First-principles data

When rhombohedral Na$_{3}$Y$_{3}$PaS$_{8}$ (sodium yttrium protactinium sulfide) in R$\bar{3}$m, rhombohedral is calculated with r2SCAN meta-GGA, the magnetization M is 0.07 Bohr magnetons per atom.
When trigonal WMo$_{2}$Te$_{2}$Se$_{2}$S$_{2}$ in P3m1, trigonal is calculated with r2SCAN+rVV10, the interband absorption onset energy is 1.11 eV, the solar absorptance at zero transmittance is 61 %, the VLT (10 nm film) is 35 %, the spectral extent of optical hyperbolicity is 0.00 eV and the avg. Im ε$_{inter}$ for λ from 800 to 2500 nm is 1.7.
We ran r2SCAN+U on marsturite (NaCaMn$_{3}$Si$_{5}$O$_{14}$(OH)) and found that its principal EFG component V$_{zz}$ at the Na site is -1.46 ×10²¹ V/m², its electric field gradient asymmetry η at the sodium nucleus is 0.57, its unsigned quadrupole coupling constant (QCC) of Na is 3.67 MHz, its Na NQR frequency ν$_{NQR}$ (highest line) is 1.93 MHz, its principal EFG component V$_{zz}$ at the Ca site is 3.66 ×10²¹ V/m² and its electric field gradient asymmetry η at the calcium nucleus is 0.76.
We ran r2SCAN shifted to the HSE06 gap on monoclinic Ca$_{2}$BiTaO$_{6}$ (calcium bismuth tantalum oxide) in P2$_{1}$/m, monoclinic and found that its long-wavelength limit of the optical refractive index n$_{∞}$ is 2.21, its high-frequency relative permittivity is 4.90, its 589 nm refractive index is 2.31, its static electronic birefringence is 0.101, its birefringence Δn at 589 nm is 0.131 and its energy at which direct absorption first reaches 1 per micrometre is 2.88 eV.
We ran r2SCAN meta-GGA on rhombohedral CaSc$_{2}$PaS$_{6}$ (calcium scandium protactinium sulfide) in R3, rhombohedral and found that its electron eff. mass (ab plane) is 5.2 m_e and its conduction-band effective mass along c is 5.7 m_e.
We ran HSE06 hybrid DFT on triclinic SrCuO$_{2}$(O$_{2}$) in P$\bar{1}$, triclinic and found that its maximum magnitude of the atomic-sphere moment μ(O) is 0.34 Bohr magnetons.
We ran r2SCAN meta-GGA on rhombohedral La$_{4}$Zn$_{3}$In intermetallic in R$\bar{3}$m, rhombohedral and found that its shortest La–Zn distance is 3.18 Å and its shortest La–In distance is 3.34 Å.
When monoclinic Ti$_{2}$WC$_{3}$ (titanium tungsten carbide) in C2/m, monoclinic is calculated with r2SCAN meta-GGA, the C$_{11}$ is 603 GPa, the C$_{12}$ is 146 GPa, the C$_{13}$ is 170 GPa, the C$_{22}$ is 601 GPa, the C$_{23}$ is 173 GPa and the C$_{33}$ is 572 GPa.
We ran r2SCAN+U on a (101) slab of Th2S3-type Ti$_{2}$O$_{3}$ (terminated by O over O and TiO) and found that its sphere-integrated magnetic moment of the topmost titanium atoms is 0.40 Bohr magnetons.
When cubic Ca$_{4}$P$_{6}$N$_{12}$S in I$\bar{4}$3m, cubic is calculated with r2SCAN meta-GGA, the ε$_{s}$ is 10.9.
We ran HSE06 hybrid DFT on C at the O position neighboring Hf at the Si position (CO–HfSi) in alpha-quartz SiO$_{2}$ (remark: C_O–Hf_Si(-2) has rearranged away from the named sites) and found that its binding energy (energy cost of separating the pair) for (C$_{\mathrm{O}}$-Hf$_{\mathrm{Si}}$)$^{-2}$ formed from C$_{\mathrm{O}}^{-2}$ + Hf$_{\mathrm{Si}}^{0}$ is 1.28 eV.
We ran GW (G0W0@HSE06) on NaLi3B2F10 in C2/m and found that its computed bandgap energy is 12.58 eV.
Experimentally, GdMnO3 (Pnma) has a volume of 11.59 Å³/atom (diffraction). When orthorhombic GdMnO$_{3}$ (gadolinium manganese oxide) in Pnma, orthorhombic is calculated with B3LYP, the cell volume per atom is 12.0 Å3/atom.
We ran r2SCAN meta-GGA on Zr4C2O3 in R-3m and found that its computed bandgap energy is 0.00 eV.
We ran MACE-MPA-0 (machine-learned potential) on tetragonal Ba$_{3}$La intermetallic in I4/mmm, tetragonal and found that its elastic modulus C$_{11}$ is 15.34 GPa, its elastic modulus C$_{12}$ is 10.66 GPa, its elastic modulus C$_{13}$ is 10.47 GPa, its elastic modulus C$_{33}$ is 6.45 GPa and its elastic modulus C$_{44}$ is 9.13 GPa.
When Co3FePdNi3 in P4mm is calculated with PBEsol+DMFT, the largest local d moment surviving at long times in the paramagnet is 2.428 Bohr magnetons and the highest instantaneous on-site magnetic moment of the d electrons is 2.706 Bohr magnetons.
When tetragonal La$_{5}$Rh$_{2}$Sn intermetallic in I4/mcm, tetragonal is calculated with r2SCAN meta-GGA, the density is 7.26 g/cm^3.
We ran r2SCAN meta-GGA on a neutral Hf vacancy defect (VHf) in cubic HfZr$_{3}$N (hafnium zirconium nitride) in Pm$\bar{3}$m, cubic (supercell size: 40 atoms, reference: pure elements) (remark: doubtful) and found that its ΔE$_{f}$ is 2.03 eV.
We ran r2SCAN meta-GGA on a (11$\bar{2}$0) slab of hexagonal YTlSeTe in P$\bar{6}$m2, hexagonal (slab thickness = 4.2 Å) and found that its computed bandgap energy is 2.54 eV.
We ran r2SCAN+rVV10 on trigonal RbBaYCl$_{6}$ (rubidium barium yttrium chloride) in P$\bar{3}$1c, trigonal and found that its band center ε_3p − E$_{VBM}$ of occupied Cl states is -0.93 eV.
We ran r2SCAN meta-GGA on Ba2BiSbO6 in R-3 and found that its percent change in lattice parameter a per 1% change in volume is 0.30 and its Δc/c (%) per 1% ΔV/V is 0.39.
When monoclinic Ba$_{7}$Al$_{3}$N$_{2}$ (barium aluminum nitride) in P2/m, monoclinic is calculated with r2SCAN meta-GGA, the cell volume per atom is 34.2 Å3/atom.
We ran r2SCAN meta-GGA on orthorhombic NbCu intermetallic in Cmcm, orthorhombic (in the NbIr lattice) and found that its computed bandgap energy is 0.00 eV.
We ran TM on orthorhombic Ca$_{3}$SnSe$_{4}$ (calcium tin selenide) in Cmmm, orthorhombic and found that its heat of formation is -1.66 eV per atom.
When electrons in the conduction band of trigonal MgZnO$_{2}$ (magnesium zinc oxide) in P3m1, trigonal is calculated with r2SCAN + spin-orbit coupling, the Seebeck coefficient at 300 K and a carrier concentration of 1e+18 cm⁻³ is -333 μV K⁻¹, the Seebeck coefficient at 300 K and a carrier concentration of 1e+19 cm⁻³ is -152 μV K⁻¹ and the Seebeck coefficient at 300 K and a carrier concentration of 1e+20 cm⁻³ is -42 μV K⁻¹.
We ran r2SCAN shifted to the HSE06 gap on monoclinic GaAl$_{2}$CrS$_{6}$ (gallium aluminum chromium sulfide) in C2/c, monoclinic and found that its index of refraction at 3° to the a-axis for a wavelength of 589 nm is 2.73, its n (E ∥ b, λ = 589 nm) is 2.79 and its refractive index at 589 nm for light polarized nearly perpendicular to the ab plane is 2.81.
When VB3 in R-3m is calculated with r2SCAN meta-GGA, the ratio of absorption cross-section to particle volume for a small sphere suspended in water at wavelengths of 400 to 700 nm is 15 μm²/μm³ and the ratio of absorption cross-section to particle volume for a small sphere suspended in water at wavelengths of 700 to 1350 nm is 5.1 μm²/μm³.
We ran r2SCAN+rVV10 shifted to the HSE06 gap on monoclinic K$_{2}$PuSbTe$_{4}$ in P2/m, monoclinic and found that its computed absorption onset energy minus bandgap is 0.29 eV, its energy at which direct absorption first reaches 10 per micrometre is 2.62 eV, its 589 nm absorption coefficient due to k-conserving transitions is 4.4 per μm and its limiting efficiency of a 0.5-micrometre-thick solar cell based on the direct absorption spectrum is 21.4 %.
When HfNi5As in P4/mmm is calculated with PBEsol+DMFT, the largest local d moment surviving at long times in the paramagnet is 0.043 Bohr magnetons, the highest instantaneous on-site magnetic moment of the d electrons is 1.019 Bohr magnetons and the mass enhancement factor is 1.264.
When tetragonal LaPd$_{2}$SnAs (lanthanum palladium tin arsenide) in P4/nmm, tetragonal is calculated with r2SCAN meta-GGA, the imaginary dielectric function ε$_{2}$ (interband only) at 3 eV is 8.8 and the imaginary dielectric function ε$_{2}$ (interband only) at 5 eV is 7.3.
We ran r2SCAN meta-GGA on monoclinic Pu$_{2}$HCl$_{3}$ in C2/m, monoclinic and found that its computed energy gap for the semiconducting spin direction is 4.33 eV.
When V3Si on Si(110), with segregated N is calculated with r2SCAN with HSE06 band edges (remark: this method failed its lab check), the electron injection barrier is 0.34 eV and the hole injection barrier is 0.78 eV.